First-principles data

When HgK2O2 (I4/mmm) is calculated with DFT-LDA, the computed Eg is 2.0 eV. When Cu2NaO3 (Cmmm) is calculated with DFT (PBE), the mass per unit volume is 4.33 g/cm^3 and the cohesion energy is 3.69 eV/atom. We ran r2SCAN+rVV10 on PdSe2Te3 (P-3m1) and found that its mass per unit volume is 6.98 g/cm^3, its formation energy ΔEcp relative to the most competing phases is 15 meV/atom, its cohesion energy is 3.06 eV/atom and its DOS at EF is 0.10 per eV per atom. We ran r2SCAN+rVV10 on KBe2Sb2 (I4/mmm) and found that its mass per unit volume is 4.26 g/cm^3, its formation energy ΔEcp relative to the most competing phases is 38 meV/atom, its cohesion energy is 3.05 eV/atom and its DOS at EF is 0.16 per eV per atom. When Pr2ScIrO6 (P21/c) is calculated with r2SCAN meta-GGA (remark: without LO-TO splitting), the highest optical phonon frequency at Γ is 687 cm⁻¹. In the lab, Fe2O3 (α, R-3c) shows an ordered moment of 4.9 μB (for Fe). In the lab, Fe2O3 (γ, maghemite, spinel, Fd-3m) shows a saturation magnetisation of 0.503 T (298 K, approximate, bulk value). When Fe2O3 (C2/c) is calculated with HSE06 hybrid DFT, the maximum atomic magnetic moment μ_max is 4.00 μ_B, the saturation magnetic polarisation Js is 0.54 T and the energy of the lowest non-ferromagnetic order relative to the ferromagnetic state is -263 meV per magnetic atom. We ran DFT (PBEsol) on MoRu3 (P4/mmm) (using the W3Mo cell parameters) and found that its magnetization M is 0.0 μB per atom. When IrRhCu6 (P-6m2) is calculated with LDA (VWN), the computed Eg is 0.0 eV. When Ga2AlN3 (P3m1) is calculated with MACE-MPA-0+D3(BJ) (machine-learned potential), the volume per atom is 11 A^3/atom. We ran DFT (PBEsol) on NbPtRuTi (P4mm) (remark: doubtful) and found that its density of states within about 0.2 eV of the Fermi energy is 0.483 states/eV per atom. When SnTc2U (Fm-3m) is calculated with DFT (PBE), the ΔHf is -0.1 eV/atom. We ran PET-OMAD, anharmonic (SCPH), static frequency at 300 K (on a structure that the potential relaxed and DFT didn't) on ClIPb (Pnma) (temperature: 300) and found that its static SCPH frequency of the lowest zone-center optical mode at 300 K using an MLIP is 17 cm⁻¹. When GaRu2Sc6 (Immm) is calculated with r2SCAN meta-GGA, the magnetization M is 0.0 μB per atom. We ran at 1064 nm, r2SCAN carried to HSE06's gap by Miller's rule on Li2O6TaV (R3) (wavelength: 1064) and found that its largest effective NLO coefficient among phase-matching directions at 1064 nm is 7.27 pm/V, its phase-matched second-harmonic figure of merit d_eff²/n³ at a fundamental wavelength of 1064 nm is 4.87 pm²/V², its d_powder(1064 nm) is 12.34 pm/V and its maximum second-order NLO coefficient d with the second harmonic co-polarized with the 1064 nm pump is 20.34 pm/V. When Ca2MgP2 (Pnma) is calculated with r2SCAN+rVV10, the mass per unit volume is 2.36 g/cm^3, the formation energy ΔEcp relative to the most competing phases is 11 meV/atom and the cohesion energy is 3.91 eV/atom. We ran HSE06+D3 on F2IKPb (I4mm) and found that its magnetization M is 0.0 μB per atom. When Ba2F6Ni (I4/mmm) is calculated with r2SCAN meta-GGA, the ΔHf is -3.6 eV/atom. In experiments on CSi (F-43m), the hole mass is 0.45 m_e (3C). When 3C-CSi (F-43m) is calculated with DFT-LDA, the mh* (harmonic average over directions) is 0.505 m_0. When GaInSi2Te6 (R3) is calculated with r2SCAN+rVV10, the computed minimum vertical gap between the valence and conduction bands is 0.84 eV. When RhRu5 (R32) is calculated with DFT (PBEsol), the volume per atom is 13 A^3/atom. When NaIn4Br5 (Amm2) is calculated with HSE06 hybrid DFT, the computed minimum vertical gap between the valence and conduction bands is 1.97 eV. When a sheet of PtS2 (P-3m1) (2 layers) is calculated with DFT-LDA, the energy of cleavage is 0.3 J/m2. Measurements on unstrained O2Si (rutile (stishovite), P42/mnm) find a highest zone-centre phonon of 967 cm⁻¹ (Raman scattering). When β-quartz O2Si (+1% [0001] uniaxial strain) is calculated with DFT (PBE) (remark: without LO-TO splitting), the highest optical phonon frequency at Γ is 1161 cm⁻¹. We ran PBEsol+DMFT at 1200 K, paramagnetic on Cl4CoNa2 (Fd-3m) (double counting: following, kelvin: 1200) and found that its paramagnetic DMFT band gap is 4.6 eV, its maximum persistent local magnetic moment along one axis in the paramagnetic state (DMFT) is 2.9 μ_B and its largest equal-time local moment ⟨m_z²⟩^(1/2) from dynamical mean-field theory (DMFT) is 2.90 μ_B.